Calculated properties

We ran DFT (r2SCAN) on the (10-10) facet of La6TiGe2S14 (P3, trigonal) (top layer S, then S and La, from the bulk band edges) and found that its surface ionization energy is 4.4 eV.

We ran hybrid DFT (HSE06) on the (010) facet of CuAlSeS (Cc, monoclinic) (top layer Cu, then AlSeS, from the bulk band edges) and found that its surface ionization energy is 6.2 eV.

When the (101) facet of Zr2Ni2InSb (I-42d, tetragonal) (top layer half a layer of Ni, then ZrSb, from the bulk band edges) is calculated with hybrid DFT (HSE06), the surface ionization energy is 4.3 eV.

When the (011) surface of BaMg2Se3 (Immm) (ending in half a plane of Ba over Se, from the bulk band edges) is calculated with hybrid DFT (HSE06), the surface ionization energy is 4.3 eV.

We ran DFT (LDA) on the (100) facet of K3InBr4 (I4/mmm, tetragonal) (6.5 Å film) and found that its surface ionization energy is 5.1 eV.

We ran TASK on the (001) facet of IrSbTe (P2_13, cubic) (6.4 Å film) and found that its surface ionization energy is 4.7 eV.

We ran DFT (r2SCAN) on the (10-12) facet of BaAgSb (P6_3/mmc, hexagonal) and found that its surface ionization energy is 3.4 eV.

We ran DFT (r2SCAN) on the (111) surface of Na5VO5 (Pbcm) (ending in half a plane of Na4O2 over 2 Na, from the bulk band edges) and found that its surface ionization energy is 3.4 eV.

We ran r²SCAN+rVV10 on the (100) facet of tin diiodide (SnI2) (C2/m, monoclinic) (top layer I, then Sn, from the bulk band edges) and found that its surface ionization energy is 5.9 eV. In experiments on SnI2 (C2/m), the surface ionisation energy is 5.64 eV (film, UPS).

When a nanosheet of SrTl2O2 (R-3m, rhombohedral) (3 layers) is calculated with rVV10, the surface ionization energy is 5.0 eV.

We ran DFT (r2SCAN) on the (11-20) facet of Cs4Zn7Sn6Sb10 (R3c, rhombohedral) and found that its surface ionization energy is 3.9 eV.

When the (010) facet of ordered Sn0.5Ge0.5Se0.5Te0.5 (Cc, monoclinic) (12.6 Å film) is calculated with HISS, the surface ionization energy is 5.0 eV.

When the (110) facet of Bi4O7 (P-1, triclinic) (top layer Bi, then O, from the bulk band edges) is calculated with hybrid DFT (HSE06), the surface ionization energy is 5.5 eV.

When the (010) surface of Y2Cu(SO4)2(TeO3)2 (P-1) (ending in O over O and Te, from the bulk band edges) is calculated with hybrid DFT (HSE06), the surface ionization energy is 8.3 eV.

When the (101) facet of ordered Sr0.2Ca0.8O (C2/m, monoclinic) (top layer SrCa4O5, then SrCa4O5, from the bulk band edges) is calculated with hybrid DFT (HSE06), the surface ionization energy is 4.9 eV.

When the (100) surface of CaBiCuS3 (P21/m) (ending in Cu over S, from the bulk band edges) is calculated with DFT (r2SCAN), the surface ionization energy is 4.5 eV.

We ran DFT (r2SCAN) on the (100) facet of pyrochlore Lu2Ru2O7 (top layer half a layer of Lu2Ru2, then O, from the bulk band edges) and found that its surface ionization energy is 3.6 eV.

We ran hybrid DFT (HSE06) on the (11-20) facet of trigonal caesium nitrate (top layer O, then 2 O and Cs3N3O2, from the bulk band edges) and found that its surface ionization energy is 7.2 eV.

We ran hybrid DFT (HSE06) on the (110) facet of Ca2Sb2O2Se3 (C2/m, monoclinic) (top layer Se, then SbO, from the bulk band edges) and found that its surface ionization energy is 4.4 eV.

We ran hybrid DFT (HSE06) on the (100) facet of Bi2MoO6 (Pca2_1, orthorhombic) (top layer O (out of 3 O), then 2 O (out of 3 O) and O, from the bulk band edges) and found that its surface ionization energy is 7.8 eV.

When the (10-1) surface of CuTi(PO4)2 (P21/m) (ending in 2 O over O, from the bulk band edges) is calculated with hybrid DFT (HSE06), the surface ionization energy is 9.0 eV.

We ran hybrid DFT (HSE06) on the (112) facet of Tl3B3S10 (P-1, triclinic) (top layer 2 S, then 2 S and S, from the bulk band edges) and found that its surface ionization energy is 6.0 eV.

We ran DFT (LDA) on the (11-20) facet of BaSbAsO6 (P312, trigonal) (10.3 Å film) and found that its surface ionization energy is 6.9 eV.

When the (001) surface of ullmannite-type IrSbSe (P213) (12.4 Å film) is calculated with vdW-DF-cx, the surface ionization energy is 4.9 eV.

We ran r²SCAN+rVV10 on the (110) facet of tellurium(IV) oxide (TeO2) (P2_12_12_1, orthorhombic) and found that its surface ionization energy is 6.3 eV.

When the (100) facet of orthorhombic aluminium molybdate (top layer O, then O and MoO, from the bulk band edges) is calculated with DFT (r2SCAN), the surface ionization energy is 8.8 eV.

When the (010) surface of BaY2Si2O7F2 (P-1) (ending in F over O, from the bulk band edges) is calculated with DFT (r2SCAN), the surface ionization energy is 6.6 eV.

We ran SG4 on the (100) facet of LaO2 (Immm, orthorhombic) (11.1 Å film) and found that its surface ionization energy is 3.4 eV.

We ran DFT (r2SCAN) on the (11-20) facet of Na2Li2SrP2 (R-3m, rhombohedral) (6.6 Å film) and found that its surface ionization energy is 3.6 eV.

We ran DFT (r2SCAN) on the (110) facet of Ga2SiO5 (Pnnm, orthorhombic) and found that its surface ionization energy is 7.7 eV.

When the (001) facet of Y4TiO4Se4 (C2/m, monoclinic) (top layer Se, then Ti, from the bulk band edges) is calculated with hybrid DFT (HSE06), the surface ionization energy is 6.4 eV.

We ran hybrid DFT (HSE06) on the (10-10) facet of Ba4Ge3S9Cl2 (P6_3, hexagonal) (top layer S (out of BaS), then half a layer of Cl, Ba (out of BaS) and S, from the bulk band edges) and found that its surface ionization energy is 7.3 eV.